Calculated properties

Crystal	Space group	measured	Theory	Remark	Result
Ag6ZnGa8	R-3	-	r2SCAN	-	energy above the convex hull 77 meV/atom; E_coh per atom 2.70 eV per atom; density of states at the Fermi energy 0.29 per eV per atom; bare Sommerfeld coefficient 10.1 mJ/(mol K²); density 7.88 g/cm3
orthorhombic AgSbYb	Pnma, orthorhombic	-	r2SCAN	-	energy above the convex hull 0.0 meV/atom; E_coh per atom 3.25 eV per atom; density of states at the Fermi energy 0.31 per eV per atom; bare Sommerfeld coefficient 2.19 mJ/(mol K²); density 9.17 g/cm3; spin-orbit-corrected formation energy per atom -0.757 eV per atom
tetragonal CaCo2Si2	I4/mmm, tetragonal	-	r2SCAN	-	Cv (T = 50 K) 12.0 J/(mol K); Cv (T = 100 K) 47.5 J/(mol K); Cv (T = 200 K) 91.5 J/(mol K); Cv (T = 298 K) 107.5 J/(mol K); Cv (T = 600 K) 120.0 J/(mol K); Cv (T = 1000 K) 123.0 J/(mol K)
amorphous Co59Ni22Hf19	-	-	r2SCAN	a learned potential made the glass; some cells are partly ordered	S_vib(300 K) 3.96 k_B per atom; zero-point energy per atom 32.5 meV/atom
liberite (BeLi2O4Si)	-	-	r2SCAN	-	vibrational contribution to the entropy at 50 K 1.6 J/(mol K); vibrational contribution to the entropy at 100 K 10.4 J/(mol K); vibrational contribution to the entropy at 200 K 46.4 J/(mol K); vibrational contribution to the entropy at 298 K 87.2 J/(mol K); vibrational contribution to the entropy at 600 K 191.2 J/(mol K); vibrational contribution to the entropy at 1000 K 284.0 J/(mol K)
tetragonal Cl7Cs3Mg2	I4/mmm, tetragonal	-	r2SCAN+rVV10	-	vibrational contribution to the entropy at 50 K 71 J/(mol K); vibrational contribution to the entropy at 100 K 186 J/(mol K); vibrational contribution to the entropy at 200 K 356 J/(mol K); vibrational contribution to the entropy at 298 K 468 J/(mol K); vibrational contribution to the entropy at 600 K 672 J/(mol K); vibrational contribution to the entropy at 1000 K 824 J/(mol K)
tetragonal CaLa4Te5	I4/m, tetragonal	-	r2SCAN+rVV10	-	energy above the convex hull 20 meV/atom; E_coh per atom 5.00 eV per atom; density of states at the Fermi energy 0.55 per eV per atom; bare Sommerfeld coefficient 13.0 mJ/(mol K²); density 6.14 g/cm3; spin-orbit-corrected formation energy per atom -1.832 eV per atom
orthorhombic In2O6Te	Pnnm, orthorhombic	-	r2SCAN	-	vibrational contribution to the entropy at 50 K 11.7 J/(mol K); vibrational contribution to the entropy at 100 K 42.3 J/(mol K); vibrational contribution to the entropy at 200 K 109.8 J/(mol K); vibrational contribution to the entropy at 298 K 169.2 J/(mol K); vibrational contribution to the entropy at 600 K 302.4 J/(mol K); vibrational contribution to the entropy at 1000 K 410.4 J/(mol K)
monoclinic As4HfScZr2	P2/m, monoclinic	-	r2SCAN	-	energy above the convex hull 41 meV/atom; E_coh per atom 5.47 eV per atom; density of states at the Fermi energy 0.43 per eV per atom; bare Sommerfeld coefficient 8.08 mJ/(mol K²); density 7.27 g/cm3; spin-orbit-corrected formation energy per atom -1.318 eV per atom
orthorhombic NSnTi3	Cmcm, orthorhombic	-	PBEsol+DMFT	-	γ 9.555 mJ/(mol K²)
tetragonal Pd14VZn	P4/mmm, tetragonal	-	r2SCAN	-	energy above the convex hull 18 meV/atom; E_coh per atom 4.14 eV per atom; density of states at the Fermi energy 1.08 per eV per atom; bare Sommerfeld coefficient 40.5 mJ/(mol K²); density 11.33 g/cm3
monoclinic CaGa2La2Pd4	C2/m, monoclinic	-	r2SCAN	-	energy above the convex hull 51 meV/atom; E_coh per atom 4.37 eV per atom; density of states at the Fermi energy 0.61 per eV per atom; bare Sommerfeld coefficient 12.87 mJ/(mol K²); density 7.41 g/cm3
monoclinic NiTeTl	C2/m, monoclinic	-	PBEsol+DMFT	-	γ 2.829 mJ/(mol K²)
trigonal N3ScTi2	P-3m1, trigonal	-	PBEsol+DMFT	-	γ 5.904 mJ/(mol K²)
Hf3TaNi2	Fd-3m	-	r2SCAN, quasi-harmonic to first order, at constant pressure, with the electrons' part, if any	-	heat capacity at constant pressure at room temperature (r2SCAN) 150.6 J/(mol K)
tetragonal Pt4V	I4/m, tetragonal	-	PBEsol+DMFT	-	γ 16.490 mJ/(mol K²)
tetragonal MnO6SbSr2	I4/m, tetragonal	-	r2SCAN+U	-	Cv (T = 50 K) 33 J/(mol K); Cv (T = 100 K) 92 J/(mol K); Cv (T = 200 K) 165 J/(mol K); Cv (T = 298 K) 200 J/(mol K); Cv (T = 600 K) 234 J/(mol K); Cv (T = 1000 K) 244 J/(mol K)
orthorhombic MoW5	Cmmm, orthorhombic	-	r2SCAN	-	energy above the convex hull 8 meV/atom; E_coh per atom 7.57 eV per atom; density of states at the Fermi energy 0.39 per eV per atom; bare Sommerfeld coefficient 5.46 mJ/(mol K²); density 17.71 g/cm3; spin-orbit-corrected formation energy per atom 0.008 eV per atom
Ti4SnGeN2	P-6m2	-	r2SCAN	-	energy above the convex hull 56 meV/atom; E_coh per atom 5.65 eV per atom; density of states at the Fermi energy 0.62 per eV per atom; bare Sommerfeld coefficient 11.76 mJ/(mol K²); density 6.30 g/cm3; spin-orbit-corrected formation energy per atom -1.223 eV per atom
Ba2NiWO6	Fm-3m	volume 13.11 Å³/atom (diffraction)	r2SCAN+U	-	V(300 K) 13.39 Å³ per atom; density ρ at room temperature 7.60 g/cm3; static-lattice bulk modulus 145 GPa; B(0 K) 141 GPa; B(300 K) 137 GPa; heat capacity at constant pressure (T = 300 K) 205 J/(mol K)
tetragonal IrScSi3	I4mm, tetragonal	-	r2SCAN	-	energy above the convex hull 108 meV/atom; E_coh per atom 5.69 eV per atom; density of states at the Fermi energy 0.27 per eV per atom; bare Sommerfeld coefficient 3.15 mJ/(mol K²); density 6.60 g/cm3; spin-orbit-corrected formation energy per atom -0.650 eV per atom
orthorhombic F4Pt	Fdd2, orthorhombic	-	r2SCAN	-	Cv (T = 50 K) 21.5 J/(mol K); Cv (T = 100 K) 49.0 J/(mol K); Cv (T = 200 K) 82.0 J/(mol K); Cv (T = 298 K) 99.5 J/(mol K); Cv (T = 600 K) 117.0 J/(mol K); Cv (T = 1000 K) 121.5 J/(mol K)
triclinic Ba13Nb14O42	P-1, triclinic	-	r2SCAN	-	energy above the convex hull 0.0 meV/atom; E_coh per atom 6.54 eV per atom; density of states at the Fermi energy 0.24 per eV per atom; bare Sommerfeld coefficient 38.6 mJ/(mol K²); density 6.53 g/cm3
tetragonal HfIn2Pd9	P4/mmm, tetragonal	-	r2SCAN	-	energy above the convex hull 12 meV/atom; E_coh per atom 4.64 eV per atom; density of states at the Fermi energy 0.45 per eV per atom; bare Sommerfeld coefficient 12.8 mJ/(mol K²); density 11.86 g/cm3; spin-orbit-corrected formation energy per atom -0.633 eV per atom
orthorhombic Fe3NbZn3Zr5	Cmm2, orthorhombic	-	PBEsol+DMFT	-	γ 58.66 mJ/(mol K²)
orthorhombic In6MgSn5	Cmmm, orthorhombic	-	r2SCAN	-	energy above the convex hull 113 meV/atom; E_coh per atom 2.62 eV per atom; density of states at the Fermi energy 0.45 per eV per atom; bare Sommerfeld coefficient 12.7 mJ/(mol K²); density 6.90 g/cm3; spin-orbit-corrected formation energy per atom 0.082 eV per atom
Hf3Zr4Co2	C2/m	-	r2SCAN	-	energy above the convex hull 135 meV/atom; E_coh per atom 5.76 eV per atom; density of states at the Fermi energy 0.94 per eV per atom; bare Sommerfeld coefficient 19.89 mJ/(mol K²); density 9.14 g/cm3; spin-orbit-corrected formation energy per atom -0.065 eV per atom
rhombohedral In3Te4	R-3m, rhombohedral	-	harmonic phonons in HSE06+D3 (as a correction to r2SCAN+rVV10's)	-	ω_upper/ω_lower of the lowest phonon gap (HSE06, 1 if none) 1; HSE06 zero-point energy 18.5 meV/atom; lattice vibrational entropy at 298 K from HSE06 harmonic phonons 325.5 J/(mol K); harmonic vibrational specific heat C_v at T = 298 K calculated with HSE06 170.8 J/(mol K)
orthorhombic Br9Cs3Ti2	Cmc2_1, orthorhombic	-	r2SCAN+U+rVV10	-	Cv (T = 50 K) 199 J/(mol K); Cv (T = 100 K) 283 J/(mol K); Cv (T = 200 K) 328 J/(mol K); Cv (T = 298 K) 339 J/(mol K); Cv (T = 600 K) 347 J/(mol K); Cv (T = 1000 K) 349 J/(mol K)
tetragonal Co8NbW3	P-4m2, tetragonal	-	PBEsol+DMFT	-	γ 73.86 mJ/(mol K²)
orthorhombic Co3Ni2RuTa2	Cmmm, orthorhombic	-	PBEsol+DMFT	-	γ 39.072 mJ/(mol K²)
monoclinic Ga3N3Ti4Zr2	C2/c, monoclinic	-	r2SCAN	-	energy above the convex hull 15 meV/atom; E_coh per atom 5.74 eV per atom; density of states at the Fermi energy 0.37 per eV per atom; bare Sommerfeld coefficient 10.3 mJ/(mol K²); density 6.34 g/cm3